Simulation summary

alpha-Sn in Fd$\bar{3}$m, +2% uniaxial strain along [111]; r²SCAN; computed band gap 0.0 eV [experimental value: unstrained Sn (α, Fd-3m): band gap = 0.0 eV (300 K)]
trigonal ScGe$_{2}$SbTe$_{5}$ in P3m1; LDA; computed band gap 0.4 eV
orthorhombic Rb$_{2}$Pd$_{3}$S$_{4}$ in Fmmm; HSE; computed band gap 2.1 eV
orthorhombic BaZnF$_{4}$ in Cmcm; r2SCAN+rVV10; computed band gap 4.9 eV
trigonal MgZnSSe in P3m1; GW (G0W0@PBE); computed band gap 3.1 eV
TiTaC2 in R-3m, +3% biaxial strain in the (0001) plane, other dimensions held; GGA-PBEsol; computed band gap 0.0 eV
TiV2Ni4Pd3 in Cm; r²SCAN; computed band gap 0.0 eV
perovskite LaLuO$_{3}$; r2SCANh; computed band gap 5.9 eV [experimental value: optical gap = 5.6 eV (perovskite)]
orthorhombic perovskite BiInO$_{3}$ in Pna2$_{1}$; HSE; computed band gap 4.2 eV
rocksalt BaTe in Fm$\bar{3}$m; PBEsol0; computed band gap 2.9 eV
tetragonal ordered Sc$_{0.5}$In$_{0.5}$N in P4/mmm, 1 + 1 superlattice; r²SCAN; computed band gap 1.0 eV
antifluorite Rb$_{2}$Te; rSCAN; computed band gap 2.2 eV [experimental value: Rb2Te (phase not stated): band gap = 3.3 eV]
KLuS2 in R-3m; r2SCAN+rVV10; computed band gap 2.6 eV [experimental value: optical gap = 4.03 eV (at room temperature, by photoluminescence excitation, on Eu-doped single-crystalline platelets)]
double perovskite BiNaCs₂Br₆; DD-r2SCANH with spin-orbit coupling; computed band gap 4.3 eV
zincblende CdSe in F$\bar{4}$3m, +0.5% biaxial strain in the (001) plane; GLLB-SC; computed band gap 1.4 eV [experimental value: unstrained CdSe (sphalerite, F-43m): band gap = 1.7 eV (300 K, direct)]
orthorhombic CsNa$_{2}$Bi in Pmmn; HSE; computed band gap 0.5 eV